When Li5SiN3 (C2/c) is calculated with r²SCAN, the calculated band gap is 2.9 eV.
We ran HSE06 on ordered In0.25Al0.25Ga0.5As0.25Sb0.75 (Pm) and found that its calculated band gap is 0.2 eV.
We ran PBEsol on europium platinum germanide (EuPtGe3) (I4mm) and found that its calculated band gap is 0.0 eV.
We ran PBEsol on indium gallium aluminum arsenide (InGa4Al2As7) (R3m) and found that its calculated band gap is 0.3 eV.
We ran HSE06 on NaPr2(SO4)2F3 (C2/c) (remark: 4f levels left out) and found that its calculated band gap is 8.2 eV.
We ran MS2 on barium hafnium nitride (BaHfN2) (P4/nmm) and found that its calculated band gap is 1.4 eV. Experimentally, BaHfN2 (P4/nmm) has a band gap of 2.17 eV (polycrystal, optical absorption edge).
When rubidium molybdenum phosphide (Rb6MoP4) (P63mc) is calculated with r2SCAN+rVV10, the calculated band gap is 0.7 eV.
We ran r²SCAN on iridium platinum beryllium germanide (Ir4PtBe16Ge3) (P-43m) and found that its calculated band gap is 0.0 eV.
When ordered Hf0.5Ti0.5SnC2 (P3m1) is calculated with AM05, the calculated band gap is 1.1 eV.
We ran PBEsol+DMFT on Co2AuCu2In intermetallic (P3m1) (at p = 8 GPa) and found that its calculated band gap is 0.0 eV.
When PaCrSi2O8 (I-4m2) is calculated with HSE06, the calculated band gap is 3.0 eV.
We ran r²SCAN on barium strontium lead fluoride (BaSrPbF6) (Imm2) (+2% strain applied along the [100] axis) and found that its calculated band gap is 5.4 eV.
We ran r²SCAN on gamma-brass Cd8Au5 and found that its calculated band gap is 0.0 eV.
When Sc6AsO12 (R-3) is calculated with HSE06, the calculated band gap is 0.0 eV.
When barium scandium antimonide (Ba2ScSb2) (Ibam) is calculated with HSE06, the calculated band gap is 0.0 eV.
We ran HSE06 on Ba2BiPuO6 (C2/m) and found that its calculated band gap is 2.4 eV.
We ran GW (G0W0 from r2SCAN) on FeSbS (P21/c) and found that its calculated band gap is 0.9 eV.
When actinium gallium ruthenium oxide (AcGaRuO6) (P-31c) is calculated with HSE06, the calculated band gap is 1.5 eV.
When KCN (Pmmn) is calculated with HSE06, the calculated band gap is 7.0 eV.
When Cs6Au2Br3Cl (C2/m) is calculated with HSE06, the calculated band gap is 3.8 eV.
We ran HSE06+D3(BJ) on 1T-TaSe2 (P-3m1) (+1% strain applied along the [1-100] axis) and found that its calculated band gap is 0.0 eV. Experimentally, unstrained TaSe2 (P63/mmc) has a band gap of 0 eV (a metal, no gap).
When Hf2CS (R-3m) is calculated with HSEsol, the calculated band gap is 0.0 eV.
When MgGa2Al3 intermetallic (C2/m) is calculated with r²SCAN, the calculated band gap is 0.0 eV.
We ran G0W0 with spin-orbit coupling on Al3Mg6Bi2SbTe6 (P31m) and found that its calculated band gap is 1.5 eV.
We ran r²SCAN on NiCu2 (Cmcm) and found that its calculated band gap is 0.0 eV.
When Ni3IrGe2Si2 (Pm) is calculated with PBEsol, the calculated band gap is 0.0 eV.
When the (0 1 0) surface plane of lithium manganese fluoride (LiMnF4) (P21/c) (t_film = 11.6 Å) is calculated with HSE06, the calculated band gap is 3.9 eV.
We ran HSE06 on NpRb2Br2Cl4 (I4/mmm) and found that its calculated band gap is 3.6 eV.
We ran r2SCAN+rVV10 on sodium scandium protactinium selenide (Na3Sc3PaSe8) (R-3m) and found that its calculated band gap is 0.3 eV.
When SbSiTe3 (C2/m) is calculated with HSE06+D3, the calculated band gap is 0.7 eV. Measurements on SbSiTe3 (R-3) find a band gap of 0.6 eV (powder, optical absorption edge).
When barium iron oxide (BaFe12O19) (P63/mmc) is calculated with HSE06+D3 (remark: D3 may have made this false), the calculated band gap is 2.7 eV.
When Rb2SiSe2S (C2/m) is calculated with HSE06, the calculated band gap is 3.5 eV.